Computed values

* CrFe2Pd2 [No. 69]: PBEsol+DMFT γ 72.65 mJ/(mol K²)
* MgLaNi2P2 [P-3m1]: PBEsol+DMFT γ 8.178 mJ/(mol K²)
* FeB4 [No. 58], +2% uniaxial deformation along [010]: PBEsol+DMFT γ 4.305 mJ/(mol K²); vs experiment: unstrained FeB4 (Pnnm): Sommerfeld coefficient = 10.2 mJ/(mol K²) (from the specific heat)
* LaNiGeN [No. 129], (1 0 0) surface, 5.7 Å slab: PBEsol+DMFT γ 3.740 mJ/(mol K²)
* CoAg [No. 156]: PBEsol+DMFT γ 23.90 mJ/(mol K²)
* Sc4TiCd5 [No. 123]: PBEsol+DMFT γ 29.34 mJ/(mol K²)
* Fe5Al4Si [No. 123], +1.5% biaxial strain parallel to (110): PBEsol+DMFT γ 48.73 mJ/(mol K²)
* NbMnRuGa [No. 216], -4.5% biaxial strain parallel to (001): PBEsol+DMFT γ 20.796 mJ/(mol K²)
* VMoFe2 [No. 123], (1 1 0) surface, 3.9 Å slab: PBEsol+DMFT γ 18.884 mJ/(mol K²)
* VS2 [No. 194]: PBEsol+DMFT γ 11.160 mJ/(mol K²)
* PdInO2 [No. 194]: PBEsol+DMFT γ 2.204 mJ/(mol K²)
* Nb4Mo2Co7 [R3m]: PBEsol+DMFT γ 41.70 mJ/(mol K²)
* Ni3Sn4 [No. 12]: PBEsol+DMFT γ 7.014 mJ/(mol K²)
* CuCN2 [P63/mmc]: PBEsol+DMFT γ 4.472 mJ/(mol K²)
* MgNi2 [Pnma]: PBEsol+DMFT γ 10.338 mJ/(mol K²)
* ScNiZnAl [No. 44]: PBEsol+DMFT γ 4.988 mJ/(mol K²)
* MgTaRuAu [No. 216]: PBEsol+DMFT γ 8.804 mJ/(mol K²)
* CoAg2Cu2 [No. 139], +1% biaxial strain parallel to (001): PBEsol+DMFT γ 70.40 mJ/(mol K²)
* CoCu4In [No. 216]: PBEsol+DMFT γ 43.716 mJ/(mol K²)
* Sc3PdGa2 [P4/mmm]: PBEsol+DMFT γ 5.886 mJ/(mol K²)
* NbFeSe2 [No. 14], two-dimensional crystal, 2L: PBEsol+DMFT γ 41.12 mJ/(mol K²)
* VTaCB [P-6m2], on the lattice of VTaCN: PBEsol+DMFT γ 3.496 mJ/(mol K²)
* WRu2Si [No. 123]: PBEsol+DMFT γ 5.376 mJ/(mol K²)
* ZrCo2As2 [No. 164]: PBEsol+DMFT γ 17.520 mJ/(mol K²)